Calculated properties

| Formula | Space group | Method | Volume [A^3/atom] | measured |
|---|---|---|---|---|
| bixbyite-type S$_{3}$Tm$_{2}$ | - | r²SCANh | 24.3 | volume 24.35 Å³/atom (diffraction) |
| GeO$_{5}$SrZr | C2/c, no. 15 | r²SCAN+rVV10 | 14.0 | - |
| Ca$_{2}$Ge$_{3}$In$_{4}$Si | Cm, no. 8 | GGA-PBEsol | 24.2 | - |
| CaLa$_{4}$Sn$_{15}$ | P4/mmm, no. 123 | r²SCAN | 27.4 | - |